Calculated properties

Pnma PtSi(100)/C2/m As2Te3(001) interface | r2SCAN+rVV10 | minimum atom–atom distance between film and substrate: 2.39 Å | interfacial dipole energy: 0.64 eV
Bi3AsSe3(010) surface (space group P2_1/m), 4.2 Å slab | PBEsol | valence band maximum below the vacuum level: 5.1 eV
zirconium sulfide (Zr2S3) (space group C2/m), (131) slab | r²SCAN | workfunction: 3.8 eV
Fm-3m Pd(100)/Cmc2_1 Bi2SiO5(110) interface | r2SCAN+rVV10 (remark: this method failed a lab check: work of separation) | interfacial work of separation: 1.25 J m⁻²
R-3m LiPb(11-20)/Fm-3m VN(100) interface | r2SCAN+rVV10 | interfacial work of separation: 1.00 J m⁻² | minimum atom–atom distance between film and substrate: 2.04 Å | ΔΦ (film relative to the substrate): 0.00656 eV
quadruple perovskite LaCu3Fe4O12 | r2SCAN+U | cv at 298 K: 0.514 J/g·K
FeB-type TiSi (space group Pnma) | LDA | density of states within about 0.2 eV of the Fermi energy: 0.316 states/eV per atom
Mn-Ru-Ni-Al compound MnRuNi2Al4 (space group P4/mmm) | AM05 | net spin moment: 0.3 μB/atom
K2TeBr4I2(001) surface (space group C2/m), 19.3 Å slab | PBEsol | surface energy per unit area: 0.1 J m⁻²
vanadium tungsten tantalum sulfide (VW2TaS8) (space group P3m1), Va_W⁰ (site 1 of 2), 36-atom host supercell | PBEsol+DMFT | long-time d-shell moment in the paramagnet (maximum over sites): 0.569 μB | maximum instantaneous local moment of a d shell: 1.845 μB
strontium oxide (Sr6O5) (space group P-1) | r2SCAN+rVV10 | specific surface energy of the easiest face in its most favourable termination: 0.41 J m⁻²
silver bismuth zirconium sulfide (AgBiZrS4) (space group Imma) | r²SCAN | static dielectric constant: 33
strontium lead bromide (SrPbBr4) (space group C2/m) | r2SCAN+rVV10 shifted to the HSE06 gap | index of refraction for 589 nm light polarized perpendicular to the bc-plane: 1.97 | refractive index n in the crystallographic c direction at λ = 589 nm: 2.06 | index of refraction for b-polarized light (589 nm): 2.06
YMn2Si2 (space group I4/mmm), (001) surface, ending in half a plane of Y over Si | r²SCAN | outward shift δz of outer Y atoms with respect to mid-slab: -0.23 Å
Sc-Zr-Ru compound Sc4ZrRu (space group P4/mmm) | r²SCAN | shear modulus: 37.3 GPa | tensile modulus: 95.9 GPa | Poisson's ratio: 0.29 | density ρ: 4.66 g/cm^3 | bulk modulus B: 73.1 GPa | universal elastic anisotropy index: 0.89
Be2SiGeP3Sb (space group P1) | PBEsol | highest Γ-point phonon frequency of the simulation cell: 597.0 cm^-1 | mixing enthalpy with respect to C2 Be2Ge2P3Sb and C2 Be2Si2P3Sb: 0.309 meV per atom | G_VRH: 58.55 GPa | E_Hill: 142.2 GPa | Poisson's ratio (Voigt–Reuss–Hill average): 0.214 | polycrystalline P-wave velocity: 6.566 km s⁻¹
barium zinc antimonide (Ba2ZnSb2) (space group Ibam) | r2SCAN + SOC (remark: The undoped crystal's own electrons and holes change the coefficient by 10 μV/K or more up to 10¹⁹ per cm³ at 600 K and up to 10¹⁹ at 900 K, and the second set's often at heavier doping and lower temperature too. Those values hang on the gap, and on giving electrons and holes the same relaxation time. r2SCAN usually makes a gap too narrow. HSE06 gives these bands a gap of 0.58 eV) | ratio of a-axis electrical conductivity to relaxation time at room temperature without doping: 0.00067 ×10¹⁸ per Ω m s | ratio of a-axis electrical conductivity to relaxation time at 600 K without doping: 0.11 ×10¹⁸ per Ω m s | ratio of a-axis electrical conductivity to relaxation time at 900 K without doping: 0.73 ×10¹⁸ per Ω m s | undoped electrical conductivity over relaxation time along the b axis at room temperature: 0.0012 ×10¹⁸ per Ω m s | undoped electrical conductivity over relaxation time along the b axis at 600 K: 0.15 ×10¹⁸ per Ω m s | undoped electrical conductivity over relaxation time along the b axis at 900 K: 0.90 ×10¹⁸ per Ω m s
GdCuO2 (space group R-3m) | HSE06 with independent particles | Abbe value based on the HSE06 electronic structure: 18.0 | electronic dielectric constant ε∞ (HSE06, IPA): 4.00 | α at 193 nm based on the HSE06 electronic structure: 36.74 per μm
Cu10Zn4FeGe5S20 (space group C2) | r²SCAN | hole effective mass mh* at 9° from the (100) normal: 0.93 m_e | hole mass along the b-axis: 1.0 m_e | effective hole mass along a direction tilted 9° from the c axis: 1.2 m_e
silver copper oxide (AgCu2O4) (space group C2/c), F_O, 1 in every 16 substituted | PBEsol | energy of substitution: -1.1 eV
cesium indium antimonide (Cs3InSb2) (space group C2/m), temperature: 300 | Boltzmann equation in r2SCAN+rVV10 | direction-averaged lattice thermal conductivity κL at room temperature from dispersion-corrected r2SCAN: 0.30 W/mK | 300 K lattice thermal conductivity (LTC) in the lowest-κ direction from r2SCAN Boltzmann transport calculations: 0.17 W/mK | κL,max/κL,min at room temperature (r2SCAN, BTE): 2.59 | mean relative phonon linewidth at room temperature (BTE, r2SCAN): 4.44 % | fractional contribution of intermode tunnelling to κph at room temperature from the phonon Boltzmann equation in r2SCAN: 34.52 %
C12H7Cl4NO2S (space group P-1) | r2SCAN+rVV10 | energy above hull (E_hull): 282 meV per atom | cohesive energy: 4.90 eV atom⁻¹ | density ρ: 1.76 g/cm^3
perovskite GdScO3 | r²SCAN | volume: 13 Å³/atom; vs measured: volume = 12.47 Å³/atom (diffraction)
ZrAu3 (space group Pmmn), (021) surface, ending in ZrAu3 over ZrAu3 | r²SCAN | workfunction: 4.5 eV
La-Zn compound La3Zn2 (space group I4/mmm) | HSE06 | density of states within about 0.4 eV of the Fermi energy: 0.790 states/eV per atom
TlC3H2S (space group P-1) | r²SCAN | minimum carbon–hydrogen bond distance d_min: 1.08 Å | C–C nearest-neighbor distance: 1.39 Å | minimum carbon–sulfur bond distance d_min: 1.76 Å | minimum thallium–sulfur bond distance d_min: 3.01 Å
Ba2OsOF6 (space group Cc) | r²SCAN | formation energy: -3.2 eV atom⁻¹
Ti-Co-Cu compound TiCo4Cu (space group F-43m) | r²SCAN | log-log slope of magnetic moment versus volume: 1.05 | bulk modulus B: 177 GPa
Sc3SiC (space group Pm-3m) | LDA | volume: 16 Å³/atom
iron bromide (FeBr2) (space group C2/m) | r2SCAN+U+rVV10 | E_exf: 13.5 meV/Å² | exfoliation energy per atom: 55 meV per atom | monolayer ionization energy: 6.96 eV | monolayer EA: 4.36 eV
erbium indium tin chloride (ErInSnCl6) (space group P312) | r2SCAN+rVV10 shifted to the HSE06 gap | n(E ⊥ c) at 589 nm: 2.04 | refractive index n in the crystallographic c direction at λ = 589 nm: 1.98
La4VOSe6 (space group P6_3mc), calculated at 600 K | r²SCAN | phonon thermal conductivity along the a axis: 0.47 W/mK | κL along b: 0.47 W/mK | c-axis lattice thermal conductivity: 0.59 W/mK